Calculated properties

* Li5CoNi2Si4 in P-3m1: r2SCAN net magnetic moment μ 0.0 μB/atom
* wurtzite BP in P63mc, at 6 GPa: PET-OMat-S+D3(BJ) (machine-learned potential) frequency of the lowest Γ-point optical mode (negative values denote imaginary frequencies) 203.3 cm-1, average lattice thermal conductivity at 300 K 524.3 W/m-K, basal-plane (⊥ c) lattice thermal conductivity at T = 300 K 558.1 W/m-K, c-axis κ_lat at 300 K 456.9 W/m-K, average lattice thermal conductivity of the isotopically pure crystal at 300 K 586.8 W/m-K; vs experimental value: BP (F-43m) at ambient pressure: thermal conductivity = 490 W/(m K) (295 K, time-domain thermoreflectance); BP (cubic, F-43m) at ambient pressure: thermal conductivity = 500 W/(m K) (298 K); BP (zincblende, F-43m) at ambient pressure: thermal conductivity = 4.6 W/(cm K), or 460 W/(m K)
* LaAgSb2 in P4/nmm: PBEsol elastic modulus C44 39.32 GPa, Poisson's ratio ν_H in the Hill approximation 0.284, v_L (polycrystal) 3.848 km/s, polycrystalline transverse sound velocity 2.114 km/s, Θ_D (elastic) 238.4 K; vs experimental value: Debye temperature = 260 K (layered tetragonal Sb-square-net structure, single crystal, calorimetric, relaxation calorimetry)
* alpha-Al2O3: r2SCAN volumetric mass density 3.99 g/cm3, E_coh 6.45 eV atom⁻¹; vs experimental value: density = 3.97 g/cm³ (α (corundum), 298 K), cohesive energy = 6.342 eV per atom (hexagonal, 0 K)
* EuZnSbF in P4/nmm: r2SCAN+rVV10 (remark: the magnetic order is undecided) largest atom-resolved magnetic moment 6.73 Bohr magnetons, magnetic polarization J 0.00 T, E(lowest non-FM order) − E(FM) -3 meV per magnetic atom
* Mo2PtCu in P4mm: PET-OMat-S (machine-learned potential) mean atomic volume 15 Å3/atom
* Ba3SrHg2 in P4/mmm: r2SCAN volumetric mass density 5.64 g/cm3, E_coh 1.88 eV atom⁻¹
* Ti4Ni5Ge4 in P-43m: PBE volumetric mass density 6.84 g/cm3, energy above the convex hull of competing phases 55 meV/atom, E_coh 5.20 eV atom⁻¹, D(E_F) 0.37 per eV per atom
* Mn4AsCl5 in C2/m, element: Mn: PBEsol+U+V average linear-response Hubbard U 5.46 eV, metal–ligand Hubbard ⟨V⟩ (LR) 0.15 eV, d-orbital contribution to the valence band maximum from PBEsol+U+V 25 %
* Sb2O3 in Pccn: HSE06 net magnetic moment μ 0.0 μB/atom
* CaHgCl4 in P21/c: r2SCAN+rVV10 volumetric mass density 3.95 g/cm3, energy above the convex hull of competing phases 41 meV/atom, E_coh 3.15 eV atom⁻¹
* Tc6CoGe in P-6m2: linear response in PBEsol dimensionless e-ph coupling constant 0.79